Calculated properties

| Crystal | Symmetry | System | Method | V/N [A^3/atom] | measured |
|---|---|---|---|---|---|
| Mo3Se4 | P63/m | - | r2SCAN+rVV10 | 20.4 | Mo3Se4 (R-3): volume = 21.06 Å³/atom (diffraction) |
| CdPb3Se3Te | R3m | - | DFT-PBEsol | 30.8 | - |
| GeTa₂O₆ | C2/c | - | DFT-HSE06 | 12.6 | - |
| PbGe9 | Cm | - | MACE-MPA-0 (machine-learned potential) | 24.9 | - |
| Si₂C₃ | C2/m | -1% uniaxial strain along [100] | PET-MAD-S 1.6+D3(BJ) (machine-learned potential) | 9.7 | - |
| Sr5Si2N6 | C2/c | - | DFT-r2SCAN | 16.6 | - |
| La₂SbTe | C2/m | - | DFT (LDA) | 32.6 | - |
| ScK₂F₅ | P4/mmm | - | DFT-r2SCAN | 18.6 | - |
| perovskite TiYO₃ | Pnma | - | r2SCAN+U | 11.6 | volume = 11.47 Å³/atom (127 K, diffraction) |
| Pb₃Na₆P₄S₁₆ | R3m | - | DFT-r2SCAN | 23.5 | volume = 23.25 Å³/atom (293 K, diffraction) |
| BiRhBa₄ | C2/c | - | DFT-r2SCAN | 42.8 | - |
| AlGaMg₂Li₂N₄ | P2₁ | - | r2SCAN+rVV10 | 9.9 | - |
| GaCuPtMg | F4̄3m | - | DFT-r2SCAN | 14.5 | - |
| TiCrIr6 | P4/mmm | - | DFT-PBEsol | 13.8 | - |
| ThBiNSe₂ | P4/nmm | - | r2SCAN+rVV10 | 24.8 | - |
| CuYSe₂ | C2/m | - | PET-OMAD-S (machine-learned potential) | 22.3 | - |